First-principles data

crystal & space group & case & method & surface ionisation energy [eV] & lab value \\
\hline
CH3NH3AsO2·H2O & P21 & (101) surface, ending in H (out of HN) over O, half a plane of H, 2 H, O, 2 H, HN and C, from the bulk band edges & r2SCAN+rVV10 & 4.7 & - \\
antimony selenide (010) & P2$_1$/m & 6.0 Å slab & PBEsol & 5.6 & Sb2Se3 (orthorhombic, Pbnm setting, Pnma): surface ionisation energy = 5.13 eV ((100) face, XPS valence band edge and secondary electron cut-off) \\
spinel zinc chromite (110) & - & outermost layer half a plane of O, subsurface half a plane of Cr, half a plane of O and ZnCrO$_2$, from the bulk band edges & HSE06 & 7.0 & - \\
ScIn(PO4)2 & I-4m2 & (110) surface, ending in 2 O over InP, from the bulk band edges & HSE06 & 9.2 & - \\
Ba2CoSi2O7 & C2/c & (110) surface, ending in O over O and Si, from the bulk band edges & HSE06 & 5.8 & - \\
Hg$_2$GeO$_4$ (100) & Fddd & outermost layer 2 O, subsurface Hg$_2$Ge, from the bulk band edges & HSE06 & 7.7 & - \\
YLuO$_3$ (0001) & R-3 & 9.9 Å slab & r2SCAN & 3.6 & - \\
Tl$_4$InBr$_5$ (100) & I4/m & 20.7 Å slab & HSE12s+SOC & 5.6 & - \\
lead selenide (131) & Cmcm & outermost layer PbSe, subsurface PbSe, from the bulk band edges & r2SCAN+rVV10 & 4.9 & - \\
Li$_2$SrSnSe$_4$ (100) & I-42m & 3.5 Å slab & HSE06 & 6.5 & - \\
AgCd2GaSe4 & I-42m & (110) surface, ending in AgGaSe2 over Se, from the bulk band edges & HSE06 & 6.1 & - \\
HfGe2O6 & C2/c & (100) surface, ending in O over Ge, O and O, from the bulk band edges & r2SCAN & 8.5 & - \\